Simulation summary

rev-vdW-DF2 run on Hf2S4Se2Ti (Cm) finished: mean atomic volume = 22 Å3/atom
r²SCAN+U run on Al5H6NiO12 (Pmn21) finished: mean atomic volume = 7 Å3/atom
r2SCAN run on M'-O4TaY finished: mean atomic volume = 12 Å3/atom; vs lab value: volume = 12.21 Å³/atom (diffraction)
r²SCAN+SOC run on Bi2ScSi2Zr (P4mm) finished: mean atomic volume = 22 Å3/atom
PBEsol run on NScSnTi (P63mc) finished: mean atomic volume = 15 Å3/atom
LDA run on F5O2Pd (P1), at 0.5 GPa finished: mean atomic volume = 11 Å3/atom
r²SCAN+U run on AgCoF6Sc (P-31c) finished: mean atomic volume = 14 Å3/atom
r²SCAN+rVV10 run on CsK2AgS2 (Pnnm) finished: mean atomic volume = 31 Å3/atom
HSE06 run on ordered PbS0.2Se0.8 (Immm) finished: mean atomic volume = 29 Å3/atom
r²SCAN+rVV10 run on LiGaI4 (P21/c) finished: mean atomic volume = 36 Å3/atom
PET-OMAD-S (machine-learned potential) run on Al2C3GaZr6 (C2/m) finished: mean atomic volume = 17 Å3/atom
SOGGA run on AlGa4InSb6 (P3m1), -3% uniaxial strain along [11-20] finished: mean atomic volume = 29 Å3/atom